Compound & Space group & System & Functional & Remark & Result & measured \\
\hline
glassy Ge₃₈In₁₉Se₄₃ & - & - & r²SCAN+rVV10 & a learned potential made the glass; this method failed its lab check; its conductivities tend to be low & Allen–Feldman thermal conductivity κAF at T = 100 K 0.193 W m⁻¹ K⁻¹; Allen–Feldman thermal conductivity κAF at T = 150 K 0.207 W m⁻¹ K⁻¹; Allen–Feldman thermal conductivity κAF at T = 200 K 0.213 W m⁻¹ K⁻¹; Allen–Feldman thermal conductivity κAF at T = 250 K 0.217 W m⁻¹ K⁻¹; Allen–Feldman thermal conductivity κAF at T = 400 K 0.220 W m⁻¹ K⁻¹; Allen–Feldman thermal conductivity κAF at T = 500 K 0.221 W m⁻¹ K⁻¹ & - \\
NaGaTe2 & I4/mcm & - & PET-OMAD-S (machine-learned potential) & - & frequency of the lowest Γ-point optical mode (negative values denote imaginary frequencies) 66.74 cm⁻¹ & - \\
CaGaGe & P6₃/mmc & - & r2SCAN & - & Tc (μ* = 0.10) 4.6 K; Tc (μ* = 0.16) 2.8 K & - \\
Hg3InI4 & Cmcm & (100) surface & r²SCAN+rVV10 & - & surface energy 0.2 J/m^2 & - \\
fcc Au(111)/4H-CdBr₂(0001) [4H polytype] & - & - & r²SCAN+rVV10 & this method failed a lab check: work of separation & interface separation energy 0.373 J/m^2 & - \\
V₂MoRu & P4/mmm & Ru-99 Moessbauer spectrometry & r2SCAN & - & Ru isomer shift relative to Ru metal 0.13 mm/s; Ru quadrupole interaction eQV_zz 0.49 mm/s; main component Vzz of the EFG tensor at Ru 6.28 ×10²¹ V/m²; ηQ(Ru) 0.00 & - \\
HgZnNi₂F₈ & Cmmm & - & r²SCAN+U & - & density of states effective mass for electrons 0.54 mₑ; effective conduction band density of states (300 K) 9.9e+18 per cm³; energy offset of the next same-spin conduction band 1.39 eV; effective mass of a hole (m*h) 4.5 mₑ; mh* (DOS) 5.8 mₑ; effective DOS Nv (T = 300 K) 3.5e+20 per cm³ & - \\
FrVMo2O8 & P-3m1 & - & r²SCAN+U & - & Weiss temperature θW -13 K & - \\
Sr₄As₂O & I4/mmm & - & an optimally tuned hybrid with spin-orbit coupling & - & theoretical E_gap 2.1 eV & - \\
LiBSe₂ & I4̄2d & at 3 GPa & r²SCAN0 & - & theoretical minimum vertical band gap 3.528 eV & - \\
Ba₃Au₃Ga₂ & Cmcm & - & r2SCAN & - & DOS(EF) (with SOC) 0.60 per eV per atom & - \\
hafnium(IV) sulfide & - & selenium-on-sulfur substitution in a sheet, on 1 of 24 sublattice sites & r2SCAN & - & ionization energy 6.7 eV & - \\
MgZnHfO4 & Cm & - & HSE06 & doubtful: it includes the strain energy of another functional's geometry & mixing energy relative to Zn₂HfO₄ and Mg₂HfO₄ in the C2/m structure 2.311 meV per atom & - \\
defect chalcopyrite CdGa2Se4 & I-4 & at 600 K & r²SCAN+rVV10 & - & 3rd-order/2nd-order force ratio in percent for thermal displacements with classical statistics 26; percent of heat-carrying phonon scattering due to four-phonon processes 17; off-diagonal contribution to lattice thermal conductivity in percent 4 & - \\
SnTiH₆ & Fm3̄m & - & r²SCAN+SOC & - & net spin moment 0.2 Bohr magnetons per atom & - \\
Cd₂SiGeN₄ & I4̄ & superlattice with a 1 + 1 repeat & PET-OMAD-S (machine-learned potential) & - & formation energy from the elements -0.4 eV/atom & - \\
Ba₂MgS₂BrCl & I4mm & - & r2SCAN & - & average electronic part of the relative permittivity 3.838; long-wavelength refractive index n∞ averaged over polarisation directions 1.959; extraordinary minus ordinary refractive index -0.046 & - \\
Sn(SeO3)2 & Pa-3 & no spin & r2SCAN & - & crystal density 4.47 g cm⁻³; E_coh per atom 3.95 eV/atom & Sn(SeO3)2 (α, cubic, Pa-3): density 4.534 g/cm³ (single crystal, calculated from X-ray cell) \\
As₄SeS & P3̄m1 & - & r²SCAN+rVV10 & - & DOS within ~0.4 eV of EF 0.383 states/eV per atom & - \\
Na2CoO3 & C2/m & - & r²SCAN+SOC & - & local orbital moment on Co with [1 0 −0.53] as the spin quantisation axis -0.004 μ_B; m_orb(Co) for M ∥ b 0.042 μ_B & - \\
Li₂SnSe₃ & Cc & antimony-on-tin substitution, in the growth environment that most promotes this defect & r²SCAN+rVV10 with HSE06 band edges & - & energy of defect formation with the Fermi level at the gap centre 0.69 eV & - \\
Ti₅Mo & P1̄ & (001) surface plane, 13.2 Å thin film & WC & - & work function φ 3.6 eV & - \\
Sn₃Se₄Te₂ & P3̄m1 & - & rev-vdW-DF2 & - & frequency of the lowest Γ-point optical mode (negative values denote imaginary frequencies) 19.00 cm⁻¹ & - \\
Li6FeN4 & P42/nmc & - & r2SCAN & - & band gap pressure coefficient 1.9 meV/GPa; theoretical volume deformation potential of the band gap aV -0.18 eV; theoretical logarithmic volume derivative of the minimum direct bandgap -0.20 eV; volume dependence of the magnetic moment, ∂ln m/∂ln V 0.18; bulk modulus under hydrostatic loading 90.6 GPa & - \\
Mn3CoAs2 & P-4m2 & - & r2SCAN & - & mean atomic volume 15 Å3/atom & - \\
MgRh2In & Fm-3m & - & r2SCAN & - & theoretical E_gap 0.0 eV & - \\
Sm2US5 & Pnma & - & HSE06 & 4f levels left out & theoretical smallest direct gap 1.54 eV & - \\
magnesium scandium selenide spinel & - & zinc-on-scandium substitution, in the growth environment that most promotes this defect & r²SCAN with HSE06 band edges & further charges may be stable & energy of defect formation with the Fermi level at the gap centre 1.02 eV & - \\
FrPu₂Cl₆ & C2/m & - & r²SCAN+U & - & depth of the opposite-spin VBM below the overall VBM 4.34 eV; energy of the other spin channel's band edge above the conduction band minimum 1.52 eV & - \\
boron nitride & F4̄3m & uniaxial strain ε = +2% along [001] & LDA & - & average electronic part of the relative permittivity 4.546; long-wavelength refractive index n∞ averaged over polarisation directions 2.132; extraordinary minus ordinary refractive index 0.026 & unstrained BN (F-43m): electronic permittivity 4.5; unstrained BN (hexagonal layered (hBN), P63/mmc): size of the birefringence 0.9 (single crystal, at 250 nm, optically negative, imaging spectroscopic ellipsometry); unstrained BN (zincblende, F-43m): refractive index 2.117 (visible range) \\
rock salt potassium hydride & - & V_H migration, +1 charge state & CCSD(T) embedded in RPA+ & - & migration barrier for a nearest-neighbor hop of 4.00 Å 0.46 eV & - \\
CrFe₃ & P4/mmm & - & WC & - & net spin moment 1.4 Bohr magnetons per atom & - \\